{"compound": "beta-Ag2HgI4", "expt.": "Ag2HgI4 (I-4): band gap 2.45 eV (nanostructure, diffuse reflectance)", "method": "an optimally tuned hybrid with spin-orbit coupling", "theoretical energy band gap [eV]": 2.7}
{"compound": "NiPO3", "system": "two-dimensional crystal, in the unit cell of TiPO3", "method": "hybrid DFT (HSE06)", "theoretical energy band gap [eV]": 4.0}
{"compound": "B2 MgSc", "space_group": "Pm-3m", "method": "optB88-vdW", "theoretical energy band gap [eV]": 0.0}
{"compound": "RbCaH3", "space_group": "Pm-3m", "method": "G0W0 with spin-orbit coupling", "theoretical energy band gap [eV]": 6.2}
{"compound": "CaCO3", "space_group": "P21", "method": "hybrid DFT (HSE06)", "theoretical energy band gap [eV]": 7.0}
{"compound": "intermetallic Ir2PtBe", "space_group": "P4mm", "method": "DFT (r2SCAN)", "theoretical energy band gap [eV]": 0.0}
{"compound": "GaAs (gallium arsenide)", "system": "+3% strain along [001], no Poisson relaxation", "expt.": "unstrained GaAs (zincblende, F-43m): band gap 1.42 eV (300 K, spectroscopic ellipsometry)", "method": "PBE0", "theoretical energy band gap [eV]": 1.6}
{"compound": "LiLuO2 (lithium lutetium oxide)", "space_group": "C2/c", "method": "hybrid DFT (HSE06)", "theoretical energy band gap [eV]": 6.0}